First-principles data

[LDA] iron platinum (#123), on the lattice of TaPt: lowest optical phonon at the zone centre (negative if imaginary) = 110.7 cm⁻¹
[PBEsol] SnPb4Se2Te3 (#42), Sb substitutional on Pb (SbPb) (site 3 of 4), 1 in 12: computed gap between filled and empty levels = 0.000 eV
[HSE06] ZnLaPO (#129): computed band gap = 1.43 eV; vs experiment: band gap = 1.5 eV (approximate)
[r2SCAN] Gd4C2Cl3 (#62): magnetic moment = 0.00 μB per atom
[HSE06] Fe4Bi2O9 (#55) (remark: not the ground state): computed widest gap near the Fermi level = 2.865 eV, computed gap between filled and empty levels = 2.865 eV, largest spin moment on one atom = 4.188 μB; vs experiment: optical gap = 2.13 eV (mullite-type, powder, direct transition, calcined above 873 K, diffuse reflectance), ordered moment = 3.52 μB (single crystal, for Fe, 15 K, single-crystal neutron diffraction)
[r2SCAN+rVV10] K2TeSe2 (#36): field gradient Vzz (Te) = -94.8 ×10²¹ V/m², field gradient's asymmetry (Te) = 0.21, field gradient Vzz (Se) = 45.5 ×10²¹ V/m², field gradient's asymmetry (Se) = 0.12
[HSE06+SOC] BeGeSb2 (#122): undoped conductivity over relaxation time (a, 300 K) = 0.0013 ×10¹⁸ per Ω m s, undoped conductivity over relaxation time (a, 600 K) = 0.13 ×10¹⁸ per Ω m s, undoped conductivity over relaxation time (a, 900 K) = 0.76 ×10¹⁸ per Ω m s, undoped conductivity over relaxation time (c, 300 K) = 0.00091 ×10¹⁸ per Ω m s, undoped conductivity over relaxation time (c, 600 K) = 0.090 ×10¹⁸ per Ω m s, undoped conductivity over relaxation time (c, 900 K) = 0.55 ×10¹⁸ per Ω m s
[HSE06] Cd2MgCs3Cl9 (#164): computed band gap = 4.00 eV